Simulation summary

Formula	Space group	System	Theory	Remark	Result	measured
Bi4Po3S3	R3m	-	r2SCAN+rVV10	-	hole effective mass in the ab plane 0.38 m_0; hole effective mass along [001] 2.6 m_0	-
CeHf3O8	P-1	-	DFT (r2SCAN)	-	average QTAIM atomic volume of Ce 14.8 Å^3; average QTAIM atomic volume of Hf 10.0 Å^3; average QTAIM atomic volume of O 12.7 Å^3	-
Sr2ScMoO6	P2_1/c	-	hybrid DFT (HSE06)	-	calculated band gap 1.13 eV	-
La2TiO5	Pnma	-	self-consistent phonons (a learned potential corrected by r2SCAN, on DFT's structure as the potential relaxed it when warm)	-	vibrational free energy F_vib at room temperature (SCPH, r²SCAN-corrected ML potential) 27.4 meV/atom; SCPH atomic volume at room temperature using an r2SCAN-corrected potential 15.63 Å^3/atom; degree of anharmonicity at room temperature (SCPH, machine-learned potential corrected to r2SCAN) 0.235	volume 15.47 Å³/atom (diffraction)
Fm-3m palladium(111) covered by Fm-3m zirconia(111) (distorted by relaxation)	-	-	r2SCAN+rVV10	this method missed its lab check	out-of-plane electronic dielectric constant of the film 5.18	-
ZnSn2O5	Cmcm	Al on Zn's site, in the growth that favours it most	r2SCAN with HSE06 band edges	further charges may be stable	defect formation energy ΔHD,q (q = +1, EF = EV) -2.31 eV	-
Fe2CoAl4	I4/mmm	-	DFT (PBEsol)	doubtful: the average over energy may be far from the value at the Fermi level itself, and can even change the other way	average DOS within approximately ±0.4 eV of the Fermi level 0.804 states/eV per atom	-
AgIn2AsS2	I-4m2	O on As's site, in the growth that favours it most	r2SCAN+rVV10 with HSE06 band edges	further charges may be stable	defect formation energy ΔHD,q (q = +1, EF = EV) 0.90 eV; defect formation energy ΔHD,q (q = 0, EF = EV) 1.64 eV; defect formation energy ΔHD,q (q = -1, EF = EV) 2.33 eV	-
2H-YCuO2	-	Cu 2p core-level photoemission, reference: copper, in space group 225	DFT (r2SCAN)	-	binding energy relative to the valence band maximum 932.08 eV; BE shift -0.62 eV; core-level shift in the initial-state approximation -1.88 eV; screening contribution to ΔEB 1.27 eV	-
BaSr2Pd2	Cmc21	(100) surface, 8.9 Å film	DFT (r2SCAN)	-	surface energy γ 0.61 J m⁻²	-
Zr5Pt3	P6_3/mcm	(0001) slab, terminated by Zr3Pt3 over 2 Zr and, on the other side, terminated by 2 Zr over Zr3Pt3	DFT (r2SCAN)	-	average surface energy 1.66 J m⁻²; mean tensile surface stress averaged over in-plane directions 1.9 N/m	-
BaZrTe3	Pnma	temperature: 600, bands: hse06, carriers: electrons, doping: 19	AMSET without the carriers' screening of phonons (r2SCAN's bands fitted to HSE06's, with spin-orbit coupling)	-	electron mobility at 600 K (AMSET) 35 cm²/Vs; AMSET-calculated n-type mobility at 600 K along the axis with the second-highest mobility 31 cm²/Vs; Fröhlich scattering fraction for electrons in the impurity-free crystal at 600 K 98 %; intrinsic electron–polar-phonon scattering rate at 600 K 166.7 per ps; μn from AMSET at 600 K and 10¹⁹ electrons/cm³ 35 cm²/Vs; electron conductivity σn at 600 K (10¹⁹ electrons/cm³, AMSET) 60 S/cm	-